First-principles data

Task: estimate the r²SCAN+rVV10 result for Cs2ZnGeTe4 (I-42m).
Answer: ΔHf -0.7 eV per atom

Q: What does a dielectric-dependent hybrid + spin-orbit coupling give for the β-Al0.75In0.5Ga0.75O3/β-Al1.25In0.5Ga0.25O3 heterojunction (substrate: β-Al1.25In0.5Ga0.25O3(−201))?
A: The conduction band offset (β-Al1.25In0.5Ga0.25O3 relative to β-Al0.75In0.5Ga0.75O3) is 0.405 eV, the calculated energy gap of β-Al0.75In0.5Ga0.75O3 is 4.985 eV and the calculated energy gap of β-Al1.25In0.5Ga0.25O3 is 5.589 eV.

Task: estimate the r²SCAN+rVV10 with HSE06 band edges result for Sb2Se3(100) on top of ZnTe(100).
Answer: valence band offset (Sb2Se3 relative to ZnTe) -1.02 eV and conduction band offset (Sb2Se3 relative to ZnTe) -1.71 eV

Q: What does r2SCAN meta-GGA give for BaSrMgAl (F-43m)?
A: The ε″ (interband, 3 eV) is 4.3 and the ε″ (interband, 5 eV) is 2.4.

Q: What does r²SCAN+rVV10 give for K6EuBr8 (Fm-3m, no. 225)?
A: The Vzz at the K nucleus is 0.45 ×10²¹ V/m², the ηQ(K) is 0.63, the magnitude of CQ(K) is 0.657 MHz, the maximum potassium nuclear quadrupole resonance (NQR) frequency is 0.349 MHz and the Vzz at the Eu nucleus is 0.00 ×10²¹ V/m².

Task: estimate the r2SCAN meta-GGA result for V2Pd8Ge (Immm).
Answer: mean Bader charge on vanadium atoms 1.27 e, mean Bader charge on palladium atoms -0.39 e and mean Bader charge on germanium atoms 0.57 e

Q: What does HSE06 hybrid DFT give for lanthanum digermanide (LaGe2) (I41/amd, no. 141) (in the unit cell of LaSi2)?
A: The lowest optical-branch frequency at the BZ center (negative for an imaginary mode) is 67.09 cm^-1.

Task: estimate the r²SCAN+rVV10 result for C2H15MgNO11S (P-1, no. 2).
Answer: energy above the hull (EAH) 35 meV/atom, E_coh per atom 4.11 eV per atom and density 1.87 g cm⁻³

Task: estimate the r2SCAN meta-GGA result for V5Cr (Cmmm).
Answer: shear elastic modulus 35 GPa and Young's modulus of elasticity 97 GPa

Task: estimate the r²SCAN + spin-orbit coupling result for hole transport in Ca2Ga2O5 (Ima2, no. 46).
Answer: maximum PF/τ at 300 K 12 ×10¹⁰ W/(m K² s), maximum PF/τ at 600 K 24 ×10¹⁰ W/(m K² s) and maximum PF/τ at 900 K 33 ×10¹⁰ W/(m K² s)

Q: What does r2SCAN meta-GGA give for LaInSn2 (P4/mmm)?
A: The La 5d electron count per atom (filled states) is 2.4, the occupied La 5d band center relative to the Fermi level is -2.59 eV, the La 4f electron count per atom (filled states) is 0.2, the occupied La 4f band center relative to the Fermi level is -1.15 eV, the In 5s electron count per atom (filled states) is 1.3 and the occupied In 5s band center relative to the Fermi level is -4.99 eV.

Q: What does r²SCAN+rVV10 give for La5SbSe4 (I4/mmm)?
A: The La 5d projected DOS at the Fermi level (states/eV per La atom) is 0.75, the La 4f projected DOS at the Fermi level (states/eV per La atom) is 0.19, the Sb 5s projected DOS at the Fermi level (states/eV per Sb atom) is 0.003, the Sb 5p projected DOS at the Fermi level (states/eV per Sb atom) is 0.088 and the Se 4p projected DOS at the Fermi level (states/eV per Se atom) is 0.063.

Q: What does r2SCAN meta-GGA give for Ca2ZrSnPN3 (Pm, no. 6)?
A: The ΔHf is -0.9 eV per atom.

Task: estimate the r²SCAN+rVV10 result for Cs2NbSe2S (C2/m).
Answer: energy above the hull (EAH) 34 meV/atom, E_coh per atom 4.18 eV per atom and density 4.05 g cm⁻³

Task: estimate the r²SCAN+rVV10 with HSE06 band edges result for MoP(10-10)/SrSnO3(001) (remark: this method failed a lab check: a barrier's change between two metals on one substrate).
Answer: electron injection barrier -0.16 eV and hole injection barrier 3.74 eV

Q: What does r2SCAN meta-GGA give for LaMgRh4 (F-43m, no. 216)?
A: The volume-normalized absorption cross section of a small nanosphere in water (400–700 nm) is 18 μm²/μm³ and the volume-normalized absorption cross section of a small nanosphere in water (700–1350 nm) is 3.5 μm²/μm³.

Q: What does HSE06 + spin-orbit coupling give for hole transport in Sr2PdF6 (Cmce, no. 64) (remark: The holes are so heavy that they may hop rather than move in bands, which the calculation assumes)?
A: The Seebeck coefficient α for a doping density of 1e+18/cm³ at 300 K is 793 μV/K, the Seebeck coefficient α for a doping density of 1e+19/cm³ at 300 K is 595 μV/K, the Seebeck coefficient α for a doping density of 1e+20/cm³ at 300 K is 396 μV/K and the Seebeck coefficient α for a doping density of 1e+21/cm³ at 300 K is 196 μV/K.

Q: What does r²SCAN with HSE06 band edges give for H_i in Sr3W2O9 (C2/c, no. 15)?
A: The emission linewidth at 300 K for hole capture by the 0 charge state is 0.68 eV.

Task: estimate the HSE06 hybrid DFT result for NaBGeO4 (I-4).
Answer: a-axis lattice constant 4.810 angstrom, c-axis length 6.931 angstrom, density 3.530 g cm⁻³, mean NN distance 1.627 angstrom and minimum distance between any two atoms 1.473 angstrom

Task: estimate the r²SCAN+rVV10 shifted to the HSE06 gap result for K2AgU2Se6 (C2/m, no. 12).
Answer: refractive index at 589 nm nearly normal to the ab plane 2.51, RI at 589 nm (vibration direction 5° from b) 2.72 and RI at 589 nm (vibration direction 8° from a) 2.74

Q: What does r²SCAN+U give for pyroxene-type iron metagermanate?
A: The B0 is 125 GPa.
When FeGeO3 (phase not stated) is measured, the bulk modulus is 90 GPa.

Q: What does MS-B86bl give for VMoN (P4/nmm, no. 129)?
A: The ΔHf is -0.6 eV per atom.

Q: What does r2SCAN meta-GGA give for BaPt(BO3)2 (R-3, no. 148)?
A: The Ba 5p electron count per atom (filled states) is 5.9, the barium 5p band centre (filled states only, valence band top at zero) is -10.92 eV, the Pt 5d electron count per atom (filled states) is 7.7, the platinum 5d band centre (filled states only, valence band top at zero) is -3.30 eV, the B 2p electron count per atom (filled states) is 1.0 and the boron 2p band centre (filled states only, valence band top at zero) is -5.13 eV.

Task: estimate the r²SCAN with HSE06 band edges result for Ga_S in monoclinic digallium trisulfide (4a (0.2, 0.09, 0.63)) (remark: further charges may be stable).
Answer: ZPL position for hole capture by a center of charge 0 1.65 eV, lattice reorganization energy λ (h⁺ capture, initial q = 0) 0.52 eV, mean phonon energy Eph for capture of a hole by the 0 charge state 23 meV, Huang–Rhys factor (lower bound) for hole capture in the 0 charge state 22.5, crossing-point barrier for nonradiative multiphonon hole capture by the center in charge state 0 0.60 eV and emission peak energy for radiative hole capture in charge state 0 1.13 eV

Q: What does r2SCAN meta-GGA give for TiMnRuGa (F-43m, no. 216)?
A: The magnetization M is 0.0 μB per atom.

Task: estimate the HSE06 hybrid DFT result for Zr_Sc in YSc5N6 (C2/m, no. 12) (Wyckoff position 4h (0, 0.17, 0.5)) (remark: further charges may be stable).
Answer: E(0/+) - E_VBM 0.95 eV and E_CBM - E(0/+) 0.00 eV

Task: estimate the r2SCAN meta-GGA result for PrPtSi (P63/mmc, no. 194).
Answer: atomic volume 22 Å3/atom

Q: What does r²SCAN+rVV10 give for RbFeNbTe3 (P21/m, no. 11)?
A: The Fe magnetic moment is 2.96 Bohr magnetons and the Nb magnetic moment is -0.71 Bohr magnetons.

Q: What does r²SCAN with HSE06 band edges give for O_N in P4ON6 (Pnnm, no. 58) (8h site at (0.18, 0.88, 0.3), in equilibrium with the host's decomposition products)?
A: The midgap formation energy is 1.20 eV.

Q: What does r²SCAN+D4 give for HfGeTe4 (Cmc21)?
A: The atomic volume is 30 Å3/atom.
In experiments on it, the volume is 29.03 Å³/atom (290 K, diffraction).

Task: estimate the r2SCAN meta-GGA result for IrZnGa2 (Cmcm, no. 63).
Answer: B0 137 GPa

Q: What does DD-RSH-CAM give for La_Ti in anatase titanium(IV) oxide (I41/amd, no. 141)?
A: The full width at half maximum of the emission band at 300 K for electron capture at charge 0 is 0.81 eV.